Calculated properties

Crystal  Space group  Case  Functional  Result  experiment
Cu<sub>2</sub>Cr<sub>3</sub>HfS<sub>8</sub>  Pmna  -  DFT (r2SCAN)  formation energy -1.07 eV atom⁻¹  -
orthorhombic BaTiO<sub>3</sub>  -  gadolinium on the titanium site, 1 in every 8 substituted  hybrid DFT (HSE06)  calculated largest energy gap near the Fermi level 3.800 eV; calculated ε(lowest unoccupied) − ε(highest occupied) 0.000 eV; net magnetic moment of the simulation cell (spin only) 6 μ_B; max. atomic spin moment m<sub>s</sub> 6.826 μ_B  undoped BaTiO3 (P4mm): band gap = 3.2 eV
V2SiGe  Pmmm  -  DFT (r2SCAN)  DOS within ~0.2 eV of E<sub>F</sub> 0.673 states/eV per atom; mean Fermi velocity ⟨v<sub>F</sub>⟩ 4.465 10⁵ m/s  -
MgInAl<sub>2</sub>  P4mm  -  DFT (r2SCAN)  In 5s orbital occupancy per atom 1.2; occupied In 5s band center relative to the Fermi level -5.37 eV; In 5p orbital occupancy per atom 2.3; occupied In 5p band center relative to the Fermi level -3.65 eV; Al 3p orbital occupancy per atom 2.2; occupied Al 3p band center relative to the Fermi level -3.98 eV  -
Y<sub>3</sub>ZrPt<sub>12</sub>  P4/mmm  -  DFT (r2SCAN)  bandgap calculated with spin–orbit coupling (SOC) 0.00 eV  -
InNbO<sub>4</sub>  F-43m  -  DFT (r2SCAN)  density 2.556 g/cm³; mean NN distance 1.866 Å; unit-cell parameter a 8.904 Å; In-site bond length averaged over the 4 nearest neighbours 2.020 Å  -
orthorhombic WP  -  -  DFT (LDA)  formation energy -0.49 eV atom⁻¹  -
BaCuScSe3  P21/m  -  DFT (r2SCAN)  cell volume per atom 25.1 Å³/atom  -